When Zr2AgAl2 (No. 127) is calculated with r²SCAN, the unscreened plasma energy of free electrons is 2.61 eV, the least unscreened plasma energy over polarisations is 2.16 eV, the lowest plasmon is 14.46 eV, the sunlight absorbed by an opaque piece is 46 %, the daylight through a 10 nm film is 21 % and the width of hyperbolic range is 0.00 eV.

When Fm-3m NdS(100) on F-43m YPtSb(100) is calculated with r2SCAN+rVV10 with HSE06 band edges (remark: this method failed a lab check: a barrier's change between two metals on one substrate; 4f levels left out), the electron barrier is 0.576 eV and the hole barrier is 0.0662 eV.

We ran optB86b-vdW on Ni2TiSn (No. 225) and found that its volume is 14.0 Å³ per atom. Experiment gives it a volume of 14.11 Å³/atom (diffraction).

We ran PET-OMAD-S (machine-learned potential) on TaWAu8 (No. 65) and found that its volume is 16.7 Å³ per atom.

We ran PBEsol on ScZrCu2Ga2 (No. 187) (remark: without LO-TO splitting) and found that its highest zone-center phonon frequency is 247 cm⁻¹.

When AgNiRhF6 (No. 102) is calculated with r2SCAN+U shifted to the HSE06 gap, the refractive index at long wavelengths is 1.82, the electronic permittivity is 3.30, the refractive index at 589 nm is 1.93, the birefringence at long wavelengths is 0.029, the birefringence at 589 nm is 0.071 and the Abbe number is 6.0.

We ran r²SCAN on Sc2Pd2GaAl3 (No. 8) and found that its states at the Fermi level per eV per atom of its element (Sc 3d) is 0.81, its states at the Fermi level per eV per atom of its element (Pd 4d) is 0.13, its states at the Fermi level per eV per atom of its element (Ga 4s) is 0.024, its states at the Fermi level per eV per atom of its element (Ga 4p) is 0.28 and its states at the Fermi level per eV per atom of its element (Al 3p) is 0.28.

When Ni5AlTe2 (I4/mmm) is calculated with r2SCAN+rVV10 (remark: the magnetic order is undecided), the net magnetic moment is 0.00 μB per atom.

We ran HSE06 on ordered Cs0.25Rb0.75Br (No. 65) and found that its computed band gap is 5.50 eV.

We ran r²SCAN on BaPdZnSi2 (I-4m2) and found that its field gradient Vzz (Si) is 2.00 ×10²¹ V/m² and its field gradient's asymmetry (Si) is 0.11.

When Zn2NCl (No. 122) is calculated with HSE06, the computed band gap is 3.17 eV. In the lab, Zn2NCl (Pna21) shows a band gap of 3.21 eV.

We ran r2SCAN+D3(BJ)-ATM on CsTlO2 (No. 166) (-0.75% biaxial strain in the (0001) plane) and found that its lowest optical phonon at the zone centre (negative if imaginary) is 53.06 cm⁻¹, its mean electronic relative permittivity is 5.055 and its long-wavelength refractive index (mean over directions) is 2.248.

We ran PBEsol on a (110) film of ScPtAgZn (about 9 Å thick) and found that its lattice constant a is 4.506 Å, its lattice constant b is 6.372 Å, its mean distance to the nearest neighbour is 2.620 Å and its height between the outermost atoms is 8.195 Å.

When Ba3SmInS6 (No. 167) is calculated with r2SCAN+rVV10, the bulk over shear modulus is 1.76, the longitudinal sound speed is 4.42 km/s, the transverse sound speed is 2.51 km/s, the mean sound speed is 2.79 km/s, the Debye temperature is 278 K and the minimum lattice thermal conductivity is 0.59 W/(m K).

We ran HSE06+D3 on a sheet of Hf3Se4Te2 (No. 12) (1 layer) and found that its cleavage energy is 0.24 J/m².

When Tl2Cu2SnTe4 (Fmm2) is calculated with the study of doping limits (r2SCAN+rVV10, against HSE06's band edges), the n-type doping limit below the conduction-band bottom is 0.178 eV and the p-type doping limit above the valence-band top is 0.31 eV.

When AuZn (No. 141) is calculated with r²SCAN, the interband ε2 (3 eV) is 11 and the interband ε2 (5 eV) is 3.7.

We ran r2SCAN+D3(BJ)-ATM on Sn on the Y site (Sn_Y) in AlB2-type YSi2 (1 in 8) and found that its density of states within about 0.4 eV of the Fermi level is 0.479 states/eV per atom.

When ordered CdS0.4Se0.6 (No. 160) (-1% biaxial strain in the (0001) plane) is calculated with vdW-DF2, the volume is 30.2 Å³ per atom.

When LaZnInSe3 (No. 11) is calculated with r2SCAN+SOC, the valence spin splitting is 0.00 meV, the valence spin splitting coefficient α is 0.00 eV Å, the conduction spin splitting is 0.00 meV and the conduction spin splitting coefficient α is 0.00 eV Å.

We ran r²SCAN on Mn3Cu4Ge2 (P-62m) (remark: metallic, and in good metals electrons carry most of the heat) and found that its bulk over shear modulus is 2.07, its longitudinal sound speed is 4.95 km/s, its transverse sound speed is 2.68 km/s, its mean sound speed is 2.99 km/s, its Debye temperature is 376 K and its minimum lattice thermal conductivity is 1.0 W/(m K).

When Ni2AgSn4 (No. 166) is calculated with r²SCAN, the states at Fermi level with spin-orbit coupling is 0.35 per eV per atom.

We ran r2SCAN with HSE06 band edges on the Al3Os/HfO2 interface (remark: a learned potential made the glass; doubtful) and found that its hole barrier is 4.329 eV.

When C10H10BaO8S2 (No. 15) is calculated with r2SCAN+rVV10 and r2SCAN, the electron Frohlich coupling is 11.4 and the mean longitudinal polar phonon is 31 meV.

When PbIrCl6 (No. 2) is calculated with r2SCAN+rVV10, the computed band gap is 0.13 eV.

When N on the O site (N_O) in NaW2O5(AsO4) (No. 19) (site 4a at 0.1 0.75 0.2) is calculated with r2SCAN with HSE06 band edges (remark: further charges may be stable), the transition level above valence band (+3/-1) is 1.74 eV and the transition level below conduction band (+3/-1) is 1.48 eV.

When Mg2CdSc6Zn3 (No. 65) is calculated with r²SCAN, the lowest optical phonon at the zone centre (negative if imaginary) is 68.34 cm⁻¹.

When AgAl5 (No. 164) is calculated with r²SCAN, the formation energy is 0.00 eV per atom.

We ran r²SCAN on Fr2AlTe3O12 (R-3m) and found that its net spin moment (with spin-orbit coupling) is 1.00 μB per formula unit.

We ran r2SCAN+rVV10 with HSE06 band edges on a tetragonal CuAlS2(110)/cubic ZnS(110) heterostructure and found that its valence offset (film less substrate) is 0.62 eV.

When AgMg2InS4 (No. 121) is calculated with r²SCAN (remark: signs depend on the cell's orientation), the second-harmonic coefficient (d14) is -4.49 pm/V.

When Mn(OH)F (No. 164) is calculated with r2SCAN+U+rVV10 (remark: the magnetic order is undecided), the largest atomic moment is 4.27 μB, the magnetisation is 0.00 T and the lead of parallel spins over the best other order is 0.0 meV per magnetic atom.